First-principles data

SCAN+rVV10 predicts that hexagonal TiIrGe in P6<sub>3</sub>/mmc has an average volume per atom of 14.5 Å^3/atom.
HISS predicts that tetragonal ScAu<sub>2</sub>Si<sub>2</sub> in I4/mmm has an average volume per atom of 17.4 Å^3/atom.
GAM predicts that In4GaSb2As3 in Cm (-1% biaxial strain in the (100) plane) has an average volume per atom of 32.1 Å^3/atom.
HSE06 predicts that chalcopyrite CdSnAs<sub>2</sub> has an average volume per atom of 28.3 Å^3/atom.
r²SCAN gives the strontium calcium yttrium oxide SrCaY4O8 in Amm2 (+2.4% biaxial strain in the (001) plane) an average volume per atom of 15.0 Å^3/atom.
r²SCAN gives Cu3Au-type TiZn<sub>3</sub> an average volume per atom of 14.6 Å^3/atom. As measured, TiZn3 (Pm-3m) has a volume of 15.20 Å³/atom (diffraction).
r2SCANh predicts that orthorhombic Ba<sub>3</sub>P<sub>3</sub>O<sub>10</sub>Cl in Pca2<sub>1</sub> has an average volume per atom of 16.6 Å^3/atom. As measured, it has a volume of 16.64 Å³/atom (293 K, diffraction).
r²SCAN predicts that orthorhombic Mn<sub>5</sub>Si in Amm2 has an average volume per atom of 13.2 Å^3/atom.
r²SCAN predicts that triclinic Fe<sub>4</sub>Al<sub>11</sub> in P-1 has an average volume per atom of 13.6 Å^3/atom.
r2SCAN-L predicts that BaIrRhB2 in I-4m2 has an average volume per atom of 17.7 Å^3/atom.
LDA gives HfNb2Te6 in P-31m an average volume per atom of 25.6 Å^3/atom.
SevenNet-0 (machine-learned potential) gives LaWFe in Imma an average volume per atom of 19.5 Å^3/atom.
SevenNet-l3i5 (machine-learned potential) gives cubic HfCo<sub>4</sub>Zn in F-43m an average volume per atom of 12.7 Å^3/atom.
vdW-DF predicts that tetragonal InPO<sub>4</sub> in I4<sub>1</sub>/amd has an average volume per atom of 11.9 Å^3/atom. In the lab, InPO4 (Cmcm) shows a volume of 11.75 Å³/atom (diffraction).
r²SCAN gives TlAgSe2 in P-31m an average volume per atom of 28.3 Å^3/atom. Experimentally, it has a volume of 28.01 Å³/atom (diffraction).
r²SCAN predicts that monoclinic K<sub>4</sub>OsO<sub>5</sub> in C2 has an average volume per atom of 18.2 Å^3/atom.
LDA predicts that MoNi2Al in P4/mmm has an average volume per atom of 11.8 Å^3/atom.
PBEsol predicts that hexagonal ZrCr<sub>6</sub>Ge<sub>6</sub> in P6/mmm (-0.75% uniaxial deformation along [0001]) has an average volume per atom of 13.5 Å^3/atom.
r²SCAN predicts that triclinic Mg<sub>2</sub>V<sub>2</sub>O<sub>7</sub> has an average volume per atom of 12.1 Å^3/atom. As measured, Mg2V2O7 (P-1) has a volume of 12.13 Å³/atom (diffraction).
PET-OMat-S (machine-learned potential) predicts that TaWMo2N4 in Amm2 has an average volume per atom of 10.4 Å^3/atom.
PBEsol predicts that tetragonal NaInO<sub>2</sub> in I-42d (remark: doubtful: it relaxed to a cell whose proportions differ from the given one's by over 8%) has an average volume per atom of 15.7 Å^3/atom.
r2SCAN+rVV10 gives cubic Ba<sub>2</sub>AsTaO<sub>6</sub> in Fm-3m an average volume per atom of 14.1 Å^3/atom.
r2SCAN+U gives monoclinic Cs<sub>2</sub>Np<sub>2</sub>(PO<sub>4</sub>)F<sub>7</sub> in P2<sub>1</sub>/c an average volume per atom of 16.5 Å^3/atom.
PBEsol gives tetragonal La<sub>5</sub>Si<sub>3</sub> in I4/mcm an average volume per atom of 26.6 Å^3/atom. In the lab, it shows a volume of 28.05 Å³/atom (diffraction).